First-principles data

crystal & space group & experimental value & theory & remark & result \\
\hline
V$_3$GaN & Cmcm, No. 63 & - & r²SCAN & - & largest local moment 0.52 μ_B; volume magnetization μ$_{0M}$ 0.00 T; absolute value of the spin polarization at E$_F$ 0.00 %; energy gain of the FM state over the most stable alternative spin configuration -4 meV per magnetic atom \\
Hf5Ru8Pt15B4 & P-6m2 & - & r²SCAN & the magnetic order is undecided & largest local moment 0.28 μ_B; volume magnetization μ$_{0M}$ 0.00 T; absolute value of the spin polarization at E$_F$ 0.00 %; energy gain of the FM state over the most stable alternative spin configuration -3 meV per magnetic atom \\
Sr4Ta3VO12 & R-3 & - & r²SCAN & - & largest local moment 1.92 μ_B; volume magnetization μ$_{0M}$ 0.09 T; absolute value of the spin polarization at E$_F$ 92 %; energy gain of the FM state over the most stable alternative spin configuration 41 meV per magnetic atom \\
UGeO$_4$ & I4$_1$/amd, No. 141 & - & r²SCAN+U & - & largest local moment 1.69 μ_B; volume magnetization μ$_{0M}$ 0.00 T; energy gain of the FM state over the most stable alternative spin configuration -6 meV per magnetic atom \\
BaNi$_4$O$_8$ & R-3m, No. 166 & - & r²SCAN+U & - & largest local moment 1.67 μ_B; volume magnetization μ$_{0M}$ 0.00 T; energy gain of the FM state over the most stable alternative spin configuration -2 meV per magnetic atom \\
ZrTiVO$_6$ & P2$_1$2$_1$2$_1$, No. 19 & - & r²SCAN+U & - & largest local moment 0.76 μ_B; volume magnetization μ$_{0M}$ 0.12 T; energy gain of the FM state over the most stable alternative spin configuration 0.8 meV per magnetic atom \\
calcite-type VBO$_3$ & - & net moment = 0.362 μB/atom (from static magnetisation) & r²SCAN & - & largest local moment 1.60 μ_B; volume magnetization μ$_{0M}$ 0.52 T; energy gain of the FM state over the most stable alternative spin configuration 10 meV per magnetic atom \\
GeVO$_4$ & I4$_1$md, No. 109 & - & r²SCAN & - & largest local moment 0.80 μ_B; volume magnetization μ$_{0M}$ 0.00 T; energy gain of the FM state over the most stable alternative spin configuration -4 meV per magnetic atom \\
Ti$_4$CO & P-3m1, No. 164 & - & r²SCAN & - & largest local moment 0.14 μ_B; volume magnetization μ$_{0M}$ 0.10 T; absolute value of the spin polarization at E$_F$ 16 %; energy gain of the FM state over the most stable alternative spin configuration 5 meV per magnetic atom \\
MnFeSi2 & P21 & - & OFR2 & - & largest local moment 0.83 μ_B; volume magnetization μ$_{0M}$ 0.27 T; absolute value of the spin polarization at E$_F$ 93 %; energy gain of the FM state over the most stable alternative spin configuration 9 meV per magnetic atom \\
CrP$_3$O$_9$ & P2$_1$/c, No. 14 & - & r²SCAN+U & the magnetic order is undecided & largest local moment 2.43 μ_B; volume magnetization μ$_{0M}$ 0.00 T; energy gain of the FM state over the most stable alternative spin configuration 0.0 meV per magnetic atom \\
Cu9O4 & R-3m & - & r²SCAN & the magnetic order is undecided & largest local moment 0.17 μ_B; volume magnetization μ$_{0M}$ 0.07 T; absolute value of the spin polarization at E$_F$ 88 %; energy gain of the FM state over the most stable alternative spin configuration 2 meV per magnetic atom \\
MnAl$_2$Si & P6$_3$/mmc, No. 194 & - & r²SCAN & - & largest local moment 0.80 μ_B; volume magnetization μ$_{0M}$ 0.00 T; absolute value of the spin polarization at E$_F$ 0.00 %; energy gain of the FM state over the most stable alternative spin configuration -12 meV per magnetic atom \\
BiMo$_2$O$_7$ & P2$_1$/m, No. 11 & - & r²SCAN+rVV10 & - & largest local moment 0.05 μ_B; volume magnetization μ$_{0M}$ 0.00 T; absolute value of the spin polarization at E$_F$ 3 % \\
AgCo$_2$O$_4$ & Pbcm, No. 57 & - & r²SCAN+U & - & largest local moment 1.07 μ_B; volume magnetization μ$_{0M}$ 0.00 T; energy gain of the FM state over the most stable alternative spin configuration -11 meV per magnetic atom \\
La$_2$AcMnPO$_3$Te & P4/nmm, No. 129 & - & HSE06 & - & largest local moment 4.13 μ_B; volume magnetization μ$_{0M}$ 0.00 T; energy gain of the FM state over the most stable alternative spin configuration -404 meV per magnetic atom \\